formula & space group & system & method & remark & result & experiment \\
\hline
LaZn2InAl & I-4m2 & (112) surface, ending in Zn over LaInAl & r2SCAN & - & direction-averaged surface stress (tensile positive) 0.9 N/m & - \\
MnCoAsF & R-3m & - & r2SCAN+rVV10 & - & average volume per atom 15.8 Å^3/atom & - \\
Sc3Cu intermetallic & Pnma, no. 62 & (1 0 1) facet & r2SCAN & - & surface formation energy 1.52 J/m² & - \\
Ru2NiSn3 & Cmmm & - & PBEsol & - & D(E) averaged from about 0.2 eV below to about 0.2 eV above EF 0.603 states/eV per atom; G_VRH 73.80 GPa; E_VRH 190.4 GPa; Poisson's ratio from the Hill-averaged bulk and shear moduli 0.290; longitudinal sound speed in the polycrystalline material 5.191 km s⁻¹; transverse acoustic velocity vT in polycrystalline form 2.824 km s⁻¹ & - \\
GaIn3As2Sb2 & Fmm2, no. 42 & +1.5% biaxial strain in the (001) plane & LDA & - & average volume per atom 29.5 Å^3/atom & - \\
Y4C2BiSb & P-6m2, no. 187 & - & r2SCAN & - & computed energy gap including spin-orbit interaction 0.00 eV & - \\
CoNi2 intermetallic & C2/c, no. 15 & - & r2SCAN & - & elastic stiffness C11 410 GPa; elastic stiffness C12 161 GPa; elastic stiffness C13 110 GPa; elastic stiffness C22 362 GPa; elastic stiffness C23 125 GPa; elastic stiffness C33 426 GPa & - \\
Mg3Nb6O11 & P-3m1 & (10-10) surface, ending in half a plane of O over MgO, from the bulk band edges & r2SCAN & - & surface electron affinity 3.45 eV & - \\
GaP0.067N0.933 & P6_3mc, no. 186 & random-alloy phase & HSE06 & - & computed energy gap including spin-orbit interaction 2.37 eV & - \\
cubic Mg3NF3(100) covered by tetragonal platinum manganese (001) & - & - & r2SCAN+rVV10 & - & shortest nearest-neighbor distance across the interface 2.22 Å; interface dipole 1.75 eV & - \\
ZrRhIrAl & F-43m & - & r2SCAN & - & shortest Rh–Al distance 2.74 Å; shortest Zr–Ir distance 2.74 Å; shortest Zr–Rh distance 2.74 Å & - \\
C13H20Cl2N2Ru & Cc, no. 9 & - & HSE06 & - & computed Eg 4.00 eV & - \\
Ba3Mg2PuO9 & P-3m1 & - & r2SCAN & - & spin polarisation of the current -100 % & - \\
titanium aluminum nitride Ti2AlN & R3m, no. 160 & (0001) facet, terminated by Al over Ti and N and, on the other side, terminated by Ti over N & r2SCAN & - & average surface energy 2.37 J/m²; mean tensile surface stress τ (in-plane average) 1.7 N/m & - \\
ordered Ag3In0.5Al0.5 & P4/mmm, no. 123 & - & r2SCAN & - & real permittivity ε′ at 633 nm -20; imaginary part of the relative permittivity at 633 nm 9.2 & - \\
zirconium platinum phosphide Zr3Pt4P4 & I-42m, no. 121 & - & PBEsol & doubtful & ε∞ (isotropic average) 18.38; long-wavelength refractive index n∞ averaged over polarisation directions 4.287 & - \\
hexagonal zinc telluride & P6_3mc, no. 186 & - & Stillinger-Weber (force field) & - & average volume per atom 28.4 Å^3/atom & volume 27.59 Å³/atom (diffraction) \\
Fe2YGeP & I4mm, no. 107 & - & r2SCAN & - & formation energy per atom -0.65 eV/atom & - \\
cobalt manganese oxide CoMnO4 & Pmc2_1, no. 26 & at 300 K & r2SCAN+U+rVV10 & - & 100 × F_cubic/F_harmonic at classical thermal displacements 13; four-phonon scattering as a percentage of all scattering of heat-carrying phonons 4; percentage of lattice thermal conductivity from wave-like tunnelling 0.00 & - \\
Co3V2O8 (cobalt orthovanadate) & Cmc2_1, no. 36 & - & HSE06 & - & computed minimum direct energy gap 3.34 eV & - \\
Gd5Sc3O12 & I212121 & - & r2SCAN & - & average volume per atom 14.2 Å^3/atom & - \\
Au2Al2SSe3 & C2 & - & rVV10+U & - & hole eff. mass (directional harmonic avg.) 1.079 m0; G_VRH 13.96 GPa; E_VRH 37.39 GPa; Poisson's ratio from the Hill-averaged bulk and shear moduli 0.340; longitudinal sound speed in the polycrystalline material 3.047 km s⁻¹ & - \\
CrCsAs2O7 & P2_1/c, no. 14 & - & r2SCAN+U & - & maximum spin moment within an atomic sphere 2.43 μ_B; relative energy of the lowest-lying non-altermagnetic spin structure (lowest altermagnet taken as zero) -0.4 meV per magnetic atom & - \\
Sr2YTaO6 (strontium yttrium tantalate) & C2/m, no. 12 & - & r2SCAN & - & elastic stiffness C46 -7.6 GPa & - \\